Simulation summary

crystal  symmetry  system  functional  remark  net magnetization [μ_B/atom]  expt.
BiTa₇O₁₉  P6̄c2, hexagonal  -  r2SCAN  -  0.00  -
La₁₂Co₆Ni  Im3̄, cubic  -  r2SCAN  -  0.05  -
Ta4MnSi  P4/mcc  -  r2SCAN  -  0.00  -
HfNbO₄  I4₁md, tetragonal  -  r2SCAN  -  0.00  -
Fe₅IrSi₂  P4̄m2, tetragonal  -  AM05  -  1.18  -
Ni3Rh2Pt4  C2/m  -  r2SCAN  -  0.65  -
Na₆CoBr₈  R3̄m, rhombohedral  -  r2SCAN+U+rVV10  -  0.00  -
LiHf2RuBi2  P4/mmm  -  r2SCAN  -  0.00  -
GaSeCl  Pnnm, orthorhombic  -  HSE06+D3  -  0.00  -
Y3Si6N11  P4bm  -  r2SCAN+rVV10  -  0.00  -
TaNbMn  Imma, orthorhombic  -  HISS  doubtful: the cell isn't fully relaxed  0.78  -
NaPtGaO₄  Imma, orthorhombic  -  r2SCAN  -  0.00  -
PuGa  P4/mmm, tetragonal  -  PBEsol  not the ground state  2.63  -
K₃LiCuSiAs₃  P2₁/m, monoclinic  -  r2SCAN+rVV10  -  0.00  -
AgPdF₆  P1̄, triclinic  -  r2SCAN  -  0.12  -
La₃Co₃In  Cmcm, orthorhombic  -  r2SCAN  -  0.00  -
Tl₃Al₁₃S₂₁  Cm, monoclinic  -  HSE06  -  0.00  -
K₆Co₂O₇  P2₁/c, monoclinic  -  r2SCAN+U  -  0.00  -
Zn₃GaCr₈S₁₆  R3m, rhombohedral  -  r2SCAN  -  0.86  -
Fe₄Rh₃Ir₉  P4̄2m, tetragonal  -  r2SCAN  -  0.00  -
MgV₂Si₄O₁₀(OH)F  P1̄, triclinic  -  r2SCAN+U  -  0.00  -
KRbGd₂Se₂S₂  Pm, monoclinic  superlattice with a 2 + 2 repeat  PBEsol  -  1.75  -
Ti₂Pt₃Al  Cmmm, orthorhombic  -  r2SCAN  -  0.28  -
PaOI  C2/m, monoclinic  -  r2SCAN+rVV10  -  0.33  -
Y₂Co₅Ni₁₂  R3̄m, rhombohedral  -  r2SCAN  -  0.80  -
Ti8Co6PdPt  P2/m  -  PBEsol  doubtful  0.14  -
KCrF6  R-3  -  r2SCAN+U  the magnetic order is undecided  0.12  -
perovskite strontium hafnium sulfide  Pnma, orthorhombic  -  r2SCAN  -  0.00  -
Heusler FeCo₂Ge  Fm3̄m, cubic  biaxially strained by -1% in the (001) plane  r2SCAN  -  1.50  unstrained FeCo2Ge (full-Heusler, Fm-3m): saturation moment per atom = 1.425 μB
Li₂BaY₄Te₆  R3m, rhombohedral  -  r2SCAN  -  0.00  -
LaVNiP₂  I4̄m2, tetragonal  (100) facet, t_film = 5.7 Å  HSE06  -  0.40  -
Fe₂GeO₅  P1̄, triclinic  -  r2SCAN+U  -  0.00  -